DFT results

[TPSS] GaAl₂N₃ (P3m1): volume per atom = 11 Å³/atom
[r2SCAN+rVV10] NiWN₂ (P6₃/mmc): volume per atom = 9 Å³/atom
[r2SCAN+rVV10] Rb2Tl8S5 (P1): volume per atom = 30 Å³/atom
[PBEsol] face-centered cubic platinum: volume per atom = 15 Å³/atom; vs lab value: volume = 15.09 Å³/atom (diffraction)
[r²SCAN] half-Heusler titanium cobalt antimonide, at 2 GPa: volume per atom = 17 Å³/atom
[r²SCAN] TlSiI₃ (R3c): volume per atom = 42 Å³/atom
[r²SCAN] Mo₂N (dimolybdenum nitride) (P-31m): volume per atom = 12 Å³/atom; vs lab value: Mo2N (I41/amd): volume = 11.76 Å³/atom (diffraction)
[r²SCAN] Li₅Zr₂N₄ (P-3m1): volume per atom = 9 Å³/atom
[r²SCAN] Pm2O3 (C2/m): volume per atom = 15 Å³/atom
[r2SCAN+U] Al₂VO₄(PO₄) (C2): volume per atom = 16 Å³/atom
[r2SCAN+rVV10] UCuSb₂ (P2₁/m): volume per atom = 23 Å³/atom
[r2SCAN+D4] H₂IBrO₂ (P1): volume per atom = 21 Å³/atom
[r2SCAN+U] Fe3TiO5 (P1): volume per atom = 11 Å³/atom
[r²SCAN] Cs₂Cd₂SnSb (P4mm): volume per atom = 37 Å³/atom
[PBE+D4] ordered In₀.₂₅Ga₀.₅Al₀.₂₅As (P-4m2): volume per atom = 24 Å³/atom
[PET-OMAD-S (machine-learned potential)] rock-salt lead selenide, +0.75% biaxial strain in the (001) plane: volume per atom = 29 Å³/atom; vs lab value: unstrained PbSe (Fm-3m): volume = 28.71 Å³/atom (diffraction)
[r2SCAN+U] Ca₂NiOsO₆ (P2₁/c): volume per atom = 11 Å³/atom
[r²SCAN] beta-magnesium silicide: volume per atom = 21 Å³/atom; vs lab value: volume = 21.34 Å³/atom (diffraction)
[r²SCAN] Sr₂HgO₂Cl₂ (C2/m): volume per atom = 22 Å³/atom
[MS2] Heusler ScNi₂Sn: volume per atom = 15 Å³/atom; vs lab value: volume = 15.10 Å³/atom (diffraction)
[r²SCAN] Zn₂AuGaO₄ (R3m): volume per atom = 12 Å³/atom
[r²SCAN] half-Heusler TaIrGe: volume per atom = 18 Å³/atom
[PET-MAD-S 1.6 (machine-learned potential)] HgTe (mercury telluride) (F-43m): volume per atom = 36 Å³/atom; vs lab value: volume = 34.01 Å³/atom (diffraction)
[EAM (force field)] MoTaW₂ (P4/mmm): volume per atom = 16 Å³/atom